AM05 run on Pb4S2SeTe (10-10) (R-3m, rhombohedral), 3.7 Å film finished: theoretical band gap = 0.6 eV
HSE run on ordered Ta1.5Nb0.5Ru (P1, triclinic) finished: theoretical band gap = 0.0 eV
HSE run on AgCd2InSe4 (I-42m) finished: theoretical band gap = 1.2 eV
HSE run on ZnBeSi2As4 (I-4, tetragonal) finished: theoretical band gap = 1.8 eV
HSE run on CoHPO3·H2O (Pca2_1, orthorhombic) finished: theoretical band gap = 4.6 eV
an optimally tuned hybrid with spin-orbit coupling run on AlSiTe (R-3m, rhombohedral) finished: theoretical band gap = 1.6 eV
HSE run on CuAs2O6 (P4_2/mnm, tetragonal) finished: theoretical band gap = 1.2 eV
r²SCAN run on MoTiAs (P-62m, hexagonal) finished: theoretical band gap = 0.0 eV
HSE run on Eu2GdOsO6 (R-3) finished: theoretical band gap = 0.4 eV
HSE run on ZrHfAsP (11-20) (R3m, rhombohedral), 7.3 Å film finished: theoretical band gap = 0.0 eV
GGA-PBEsol run on CoWZrSi2 (I-4m2, tetragonal), +3% biaxial strain in the (001) plane, other dimensions held finished: theoretical band gap = 0.0 eV
r²SCAN run on SnS2 (R-3m, rhombohedral), at 2 GPa finished: theoretical band gap = 1.5 eV; vs expt.: SnS2 (P-3m1): band gap 2.22 eV (single crystal, n-type, grown by chlorine vapor transport)
HSE run on double perovskite IrGdSr2O6 finished: theoretical band gap = 0.8 eV
r²SCAN+D3(BJ) run on Ca4H6BrCl (C2/m, monoclinic), -0.75% biaxial strain in the (010) plane finished: theoretical band gap = 2.1 eV
GGA-PBEsol run on Be3CdSeTe3 (R3m, rhombohedral), at 2 GPa finished: theoretical band gap = 1.8 eV
HSE run on LaAc3O4Te2 (C2/m) finished: theoretical band gap = 2.9 eV
HSE run on CdLiRb2Br5 (Cmc2_1, orthorhombic) finished: theoretical band gap = 4.1 eV
GGA-PBEsol run on PtLa2Ge2 (I4_1md, tetragonal) finished: theoretical band gap = 0.0 eV
r²SCAN run on NbTa4Ba3O15 (P4/mbm, tetragonal) finished: theoretical band gap = 0.0 eV
DD-r²SCANH run on C2H6Zn (P21/c), at 3 GPa finished: theoretical band gap = 6.6 eV
HSE run on Nb10Sr3Ba2O30 (P1, triclinic) finished: theoretical band gap = 3.6 eV; vs expt.: Sr0.6Ba0.4Nb2O6 (alloy, tetragonal tungsten bronze, P4bm): optical gap 3.85 eV (single crystal, spectroscopic ellipsometry)
vdW-DF-cx run on Au2SrBa3O (C2/m, monoclinic), -1% uniaxial strain along [010] finished: theoretical band gap = 0.0 eV
HSE run on IrPu3Rb2O12 (C2, monoclinic) finished: theoretical band gap = 0.8 eV
HSE run on LaV0.75Y0.25O3 (Pnma, orthorhombic), random solid solution finished: theoretical band gap = 2.6 eV
HSE run on Cu2LiF6 (P4_2/mnm, tetragonal) finished: theoretical band gap = 1.5 eV
HSE run on UCuI6 (C2, monoclinic) finished: theoretical band gap = 1.4 eV
HSE run on CuMnGaSe3 (Cm) finished: theoretical band gap = 1.5 eV
HSE run on InRb2P2S7 (C2/m, monoclinic) finished: theoretical band gap = 3.0 eV; vs expt.: InRb2P2S7 (alpha, monoclinic P2_1/n, P21/c): band gap 3.23 eV (powder, 300 K, UV-vis diffuse reflectance)
HSE run on hexagonal Pd2Ge (P-62m) finished: theoretical band gap = 0.0 eV
r²SCAN+SOC run on AgY (Cmcm, orthorhombic) finished: theoretical band gap = 0.0 eV; vs expt.: AgY (B2 (CsCl type), Pm-3m): band gap 0 eV (a metal, no gap)
B3LYP run on Ti3AlDyCa3O12 (Pc, monoclinic) (remark: 4f levels left out) finished: theoretical band gap = 4.7 eV
LDA run on BiSrKI6 (P312, trigonal) finished: theoretical band gap = 2.6 eV